{"compound": "LiMg2ZnInO5", "space_group": "No. 8", "method": "a hybrid's calculation of manganese's light (HSE06 ΔSCF on r²SCAN+U's structure, scaled to measurement)", "Eem(Mn²⁺) [eV]": 1.75}
{"compound": "Zr2Fe3Ni", "space_group": "No. 166", "method": "DFT-r2SCAN", "average volume per atom [Å3/atom]": 15}
{"compound": "CuZn4Ga", "space_group": "I4/mcm", "method": "DFT-r2SCAN", "D(EF) [per eV per atom]": 0.27}
{"compound": "Au3P2", "space_group": "No. 115", "method": "MACE-MPA-0 (machine-learned potential)", "wavenumber of the lowest-lying optical phonon at the Brillouin zone centre (negative if imaginary) [cm^-1]": 22.59}
{"compound": "Rb6I5Br", "space_group": "No. 12", "method": "r²SCAN+rVV10", "minimum Rb–Br interatomic distance [Å]": 3.50, "minimum Rb–I interatomic distance [Å]": 3.61}
{"compound": "MgCdZn2Te4", "space_group": "No. 6", "system": "neutral zinc on the cadmium site (Zn_Cd), 32-atom supercell, referenced to the pure elements", "method": "DFT-r2SCAN", "defect formation energy [eV]": 0.0}
{"compound": "Y2Pt2Sn", "space_group": "No. 15", "system": "yttrium 3d core state, reference: yttrium, in space group 194", "method": "DFT-r2SCAN", "BE relative to EF [eV]": 156.37, "core-level ΔEb [eV]": 0.57, "initial-state CLS [eV]": 0.33, "core-level shift due to final-state effects [eV]": 0.24}
{"compound": "V2SiO4", "space_group": "No. 62", "method": "r²SCAN+U", "remark": "the magnetic order is undecided", "net magnetic moment μ [μB per atom]": 0.0}
{"compound": "Ba2SnGe2", "space_group": "Cmmm", "method": "DFT-r2SCAN", "real part of the dielectric function at 633 nm": 2.1, "dielectric loss factor ε″ at 633 nm wavelength": 12}
{"compound": "a-Ge38Te24S38 (at.%)", "method": "r²SCAN+rVV10", "remark": "a learned potential made the glass; this method failed its lab check; its conductivities tend to be low", "harmonic (Allen-Feldman) thermal conductivity at 100 K [W/(m K)]": 0.145, "harmonic (Allen-Feldman) thermal conductivity at 150 K [W/(m K)]": 0.156, "harmonic (Allen-Feldman) thermal conductivity at 200 K [W/(m K)]": 0.162, "harmonic (Allen-Feldman) thermal conductivity at 250 K [W/(m K)]": 0.165, "harmonic (Allen-Feldman) thermal conductivity at 400 K [W/(m K)]": 0.168, "harmonic (Allen-Feldman) thermal conductivity at 500 K [W/(m K)]": 0.169}
{"compound": "gamma-manganese(III) oxide hydroxide", "space_group": "No. 14", "system": "temp. 600 K", "method": "r²SCAN+U", "frequency ω at which the normalized cumulative κL reaches 50% [cm^-1]": 104, "frequency ω at which the normalized cumulative κL reaches 90% [cm^-1]": 237}
{"compound": "amorphous Sn41In33Al26 oxide", "method": "DFT-r2SCAN", "remark": "a learned potential made the glass", "static relative permittivity εr": 14.011}
{"compound": "CoCuSn4", "space_group": "P4/mmm", "method": "DFT (LDA)", "formation energy per atom [eV per atom]": -0.1}
{"compound": "BaPr2ZnO5", "space_group": "No. 140", "system": "temp. 300 K", "method": "DFT-r2SCAN", "lattice thermal conductivity [W/(m K)]": 3.0, "κL (isotopically pure) [W/(m K)]": 3.0, "lattice thermal conductivity of a polycrystal with 100 nm grains [W/(m K)]": 2.4, "lattice thermal diffusivity [mm²/s]": 1.3, "heat capacity at constant volume (Cv) [MJ/(m³ K)]": 2.37, "Cv-weighted anharmonic phonon linewidth as % of frequency": 3.3}
{"compound": "beta-disilver telluride", "method": "DFT-r2SCAN", "G-modulus [GPa]": 15.5, "Young's modulus [GPa]": 42.7, "Poisson coefficient": 0.38, "volumetric mass density [g/cm^3]": 8.24, "inverse volume compressibility [GPa]": 55.7, "Ranganathan–Ostoja-Starzewski anisotropy index": 0.47, "experiment": "density = 8.5 g/cm³ (hessite), bulk modulus = 66.48 GPa (monoclinic beta-Ag2Te, powder, 300 K, high-pressure XRD)"}
{"compound": "Be2SnGeP4", "space_group": "I-4", "method": "DFT-HSE06", "electronic dielectric constant": 9.26, "refr. index": 3.04, "double refraction": 0.041, "sub-gap reflectivity R": 0.255, "electronic dipole polarizability [Å³ per formula unit]": 26.2}